DFT results

With r2SCAN, we obtain for ScMg5Ag4 [P4/mmm, no. 123] an average Bader volume of Sc of 19.5 Å3, an average Bader volume of Mg of 9.9 Å3 and an average Bader volume of Ag of 30.6 Å3. With B1WC, we obtain for LaSF [R-3m, no. 166] a calculated energy band gap of 3.82 eV. When LaSF (P4/nmm) is measured, the band gap is 2.71 eV (powder, diffuse reflectance). Calculations on Ca3ZnSi2 [Pnma, no. 62] with r2SCAN yield a Vzz(Zn) of 9.90 ×10²¹ V/m², an asymmetry parameter of the electric field gradient at Zn of 0.00, a Zn quadrupolar coupling constant CQ (absolute value) of 29.2 MHz and a maximum zinc nuclear quadrupole resonance (NQR) frequency of 8.76 MHz. With r²SCAN, against HSE06's band edges, we obtain for Pd on Y's site in YWN3 [C2/c] a donor ionization energy ΔED from the conduction band edge of 2.09 eV, an acceptor CTL w.r.t. VBM of 1.81 eV and a trap depth of the deepest defect level, relative to the nearest band edge of 1.56 eV.